{"compound": "Mn2AlH", "space_group": "I-4m2, no. 119", "method": "DFT-r2SCAN", "volumetric mass density [g cm⁻³]": 5.11, "cohesion energy [eV per atom]": 3.25, "total density of states (TDOS) at E_F [per eV per atom]": 0.30}
{"compound": "Be2B2O5", "space_group": "Pna2_1, no. 33", "method": "DFT-r2SCAN", "volumetric mass density [g cm⁻³]": 3.10, "cohesion energy [eV per atom]": 6.55}
{"compound": "Fe3VO6", "space_group": "R32, no. 155", "method": "r²SCAN+U", "atomic volume [Å³/atom]": 10.2}
{"compound": "Mg2Ir3Al2", "space_group": "I4/mmm", "method": "phonons alone in r²SCAN, at 300 K", "r2SCAN electron mean free path at room temperature [nm]": 70.7}
{"compound": "CsAgTe", "space_group": "I4/mmm", "method": "r²SCAN+rVV10", "E_form [eV per atom]": -0.61}
{"compound": "K2Ni3S4", "space_group": "Fddd", "method": "DFT-r2SCAN", "volumetric mass density [g cm⁻³]": 3.39, "formation energy ΔE_cp relative to the most competing phases [meV atom⁻¹]": -62, "cohesion energy [eV per atom]": 3.92}
{"compound": "Si with 10% Ge, doped with 10^20.35 cm⁻³ Ga and 10^20 cm⁻³ Sn, grown at 900 °C with 10^0 bar of hydrogen", "method": "HSE (25% exact exchange in Si, 33% in Ge)", "thermal ionisation energy of the acceptor [eV]": 0.0472}
{"compound": "CdZn2S3", "space_group": "I-4m2, no. 119", "method": "DFT-PBEsol", "lowest zone-center optical phonon frequency (negative if imaginary) [cm⁻¹]": 60.01, "orientation-averaged phonon thermal conductivity at room temperature [W/(m·K)]": 13.14, "lattice thermal conductivity κ_⊥ (normal to c) at room temperature [W/(m·K)]": 14.51, "mean phonon thermal conductivity κ_ph at room temperature, excluding phonon-isotope scattering [W/(m·K)]": 14.03}
{"compound": "PtTeI", "space_group": "Pmmn, no. 59", "method": "r²SCAN+rVV10", "atomic volume [Å³/atom]": 28.8}
{"compound": "Nb2MoAl", "space_group": "P42/mmc", "method": "PBEsol with the coupling to phonons", "γ [mJ/(mol K²)]": 29.06}
{"compound": "Cs2TlF5", "space_group": "C2/m, no. 12", "method": "DFT-r2SCAN", "volumetric mass density [g cm⁻³]": 5.62, "formation energy ΔE_cp relative to the most competing phases [meV atom⁻¹]": -20, "cohesion energy [eV per atom]": 3.56}
{"compound": "V14RuAs", "space_group": "Pm-3m, no. 221", "method": "PBEsol, Reuss's bound at 300 K", "Reuss-averaged bulk modulus at room temperature (PBEsol) [GPa]": 202.4}
{"compound": "SrNb3O6", "space_group": "P-62m, no. 189", "method": "DFT-r2SCAN", "E_form [eV per atom]": -2.87}
{"compound": "Sr2NbMoO6", "space_group": "P21/c", "method": "DFT-r2SCAN", "maximum atomic magnetic moment μ_max [Bohr magnetons]": 1.40, "magnetic polarization J [T]": 0.00}
{"compound": "Eu2Al3Sn3", "space_group": "Pmmm, no. 47", "method": "DFT-r2SCAN", "volumetric mass density [g cm⁻³]": 6.58, "formation energy ΔE_cp relative to the most competing phases [meV atom⁻¹]": 105, "cohesion energy [eV per atom]": 3.45, "total density of states (TDOS) at E_F [per eV per atom]": 0.56}
{"compound": "cubic rhenium trioxide", "system": "-2.4% (001) biaxial strain", "method": "DFT-PBE", "atomic volume [Å³/atom]": 12.9, "measured": "unstrained ReO3 (Pm-3m): volume = 13.02 Å³/atom (diffraction)"}
{"compound": "normal spinel magnesium orthostannate", "method": "DFT-r2SCAN", "volumetric mass density [g cm⁻³]": 4.88, "formation energy ΔE_cp relative to the most competing phases [meV atom⁻¹]": 37, "cohesion energy [eV per atom]": 5.05, "measured": "density = 4.74 g/cm³"}
{"compound": "Ti2RuAl", "space_group": "Fm-3m, no. 225", "method": "PET-OMat-S (machine-learned potential)", "atomic volume [Å³/atom]": 15.4}
{"compound": "K2NaInP2", "space_group": "Ibam, no. 72", "method": "r²SCAN+rVV10", "volumetric mass density [g cm⁻³]": 2.86, "formation energy ΔE_cp relative to the most competing phases [meV atom⁻¹]": -54, "cohesion energy [eV per atom]": 2.70, "measured": "K2NaInP2 (phase not stated): density = 2.813 g/cm³ (orthorhombic, X-ray density)"}
{"compound": "zircon-type lutetium phosphate", "space_group": "I4_1/amd, no. 141", "method": "WC", "orientationally averaged effective hole mass (harmonic average) [mₑ]": 2.774}
{"compound": "Li2ZnGe", "space_group": "F-43m, no. 216", "method": "DFT-HSE06", "computed E_gap [eV]": 0.35}
{"compound": "Na2Au", "space_group": "I4/mcm, no. 140", "system": "(100)-oriented surface, 7.4 Å thick film", "method": "r²SCAN+SOC", "remark": "doubtful", "N(E) within ~0.2 eV of E_F [states/eV per atom]": 0.335}
{"compound": "MgCuIn", "space_group": "F-43m, no. 216", "method": "r²SCAN, for the best-conducting or the mean polarisation", "lowest plasmon energy for the most conductive or the average polarisation [eV]": 2.49}
{"compound": "Na2Ga3N3", "space_group": "P3m1", "method": "DFT-r2SCAN", "net magnetization [μ_B/atom]": 0.00}
{"compound": "D022 NbPd3", "space_group": "I4/mmm", "method": "PBEsol+SOC", "N(E) within ~0.2 eV of E_F [states/eV per atom]": 0.465, "Fermi-surface average of v_F [10⁵ m/s]": 4.571}
{"compound": "NaMgF3", "space_group": "Pnma", "system": "ion: Na, by: vacancy", "method": "the learned potential PET-MAD (on structures that it relaxed and DFT didn't)", "Na vacancy migration barrier from a machine-learned potential [eV]": 1.22, "activation energy for sodium migration in all three dimensions by the vacancy mechanism, from a machine-learned interatomic potential [eV]": 1.23}
{"compound": "TiTaB2", "space_group": "P4/mmm, no. 123", "method": "DFT-PBEsol", "intrinsic resistivity at 300 K [μΩ·cm]": 6.2}
{"compound": "Ti2ZnSi", "space_group": "Pmmm, no. 47", "method": "PET-OMat-S (machine-learned potential)", "Voigt–Reuss–Hill shear modulus [GPa]": 44.79, "E_VRH [GPa]": 119.9, "Poisson's ratio (Voigt–Reuss–Hill average)": 0.339, "longitudinal sound speed in the polycrystalline material [km/s]": 5.917, "aggregate shear-wave velocity V_S [km/s]": 2.922, "Debye temperature Θ_D from the average sound velocity [K]": 396.2}
{"compound": "Li4Sc5Po6Te4", "space_group": "C2/m, no. 12", "method": "r²SCAN+rVV10", "net magnetization [μ_B/atom]": 0.00}
{"compound": "Sb2SeTe2", "system": "sheet, +1.5% biaxial strain in its plane", "method": "DFT-PBEsol", "lowest zone-center optical phonon frequency (negative if imaginary) [cm⁻¹]": 49.56}
{"compound": "Sc2Pt2In", "space_group": "P4/mbm, no. 127", "system": "(201)-oriented surface", "method": "RPBE", "final-state energy E_FS for CH4 dissociation (adjacent fragments, RPBE) [eV]": 0.73}
{"compound": "Al2Ge2O7", "space_group": "P-31m, no. 162", "method": "r²SCAN+rVV10", "net magnetization [μ_B/atom]": 0.00}